Simulation summary

Compound, Space group, System, Theory, Mean atomic volume [Å³ per atom], observed
B₂Co₉Ge₄, "I-42m, No. 121", under uniaxial strain of +1.5% in the [001] direction, SevenNet-0 (machine-learned potential), 10.9, -
Ir₂RuTi₃, "P4/mmm, No. 123", -, DFT (r2SCAN), 14.7, -
C₉H₁₁AlO₂Se, "P-1, No. 2", -, r2SCAN+rVV10, 10.6, "volume = 11.39 Å³/atom (163 K, diffraction)"
CuO₂Ti₄, "Cmcm, No. 63", -, DFT (r2SCAN), 12.0, -